| Crystal | Symmetry | Theory | Bulk modulus B [GPa] | experiment |
|---|---|---|---|---|
| InSb | R-3m | PBEsol | 56 | InSb (F-43m): bulk modulus 48.1 GPa (single crystal, 0 K, ultrasonic pulses) |
| magnesium orthogermanate | Fddd, #70 | r²SCAN | 121 | Mg2GeO4 (phase not stated): bulk modulus 179 GPa |
| Hf<sub>3</sub>VC<sub>4</sub> | Pm-3m, #221 | HSE06 | 257 | - |
| MgZrPd<sub>2</sub> | Fm-3m, #225 | r²SCAN | 133 | - |
| LaIrGeSi | Cmcm, #63 | r²SCAN | 120 | - |
| Zr<sub>3</sub>PS<sub>4</sub> | P6<sub>3</sub>/mmc, #194 | r²SCAN | 32 | - |
| Cs<sub>2</sub>Li<sub>4</sub>AsSb | Pmm2, #25 | HSEsol+SOC | 19 | - |
| ZrAu<sub>2</sub>Zn | Pmmn, #59 | r²SCAN | 142 | - |
| Rb<sub>3</sub>Bi<sub>2</sub>As<sub>5</sub> | P4<sub>1</sub>, #76 | r2SCAN+rVV10 | 15 | - |
| Ti<sub>5</sub>Ir<sub>3</sub>Ga<sub>2</sub> | P3m1, #156 | PET-OMat-S (machine-learned potential) | 144 | - |
| PbTiO<sub>4</sub> | P2/c, #13 | r2SCAN+rVV10 | 178 | - |
| MoNiP | Pnma | r²SCAN | 252 | - |